Task: estimate the PBEsol result for CoPdSi4 in R-3m.
Answer: average volume per atom 14.0 Å³/atom

Task: estimate the r2SCAN result for CrFe4Co in F-43m.
Answer: average volume per atom 12.5 Å³/atom

Task: estimate the PBEsol result for Cu2ScInS3Te in P1.
Answer: average volume per atom 21.6 Å³/atom

Task: estimate the r2SCAN+U result for RbNa2TiF6 in Pnnm.
Answer: average volume per atom 15.2 Å³/atom

Measurements on Cs2Hg3I8·H2O (Cm) find a volume of 36.67 Å³/atom (296 K, diffraction).
Task: estimate the r2SCAN+rVV10 result for Cs2Hg3I8·H2O in Cm.
Answer: average volume per atom 36.5 Å³/atom

Q: What does r2SCAN+U give for Ba3CrSb2O9 in P-3m1?
A: The average volume per atom is 13.8 Å³/atom.

As measured, BaLaGaO4 (P212121) has a volume of 15.42 Å³/atom (diffraction).
Task: estimate the r2SCAN result for BaLaGaO4 in P2_12_12_1.
Answer: average volume per atom 15.4 Å³/atom

Task: estimate the r2SCAN result for W3CrB3 in Cmcm.
Answer: average volume per atom 10.5 Å³/atom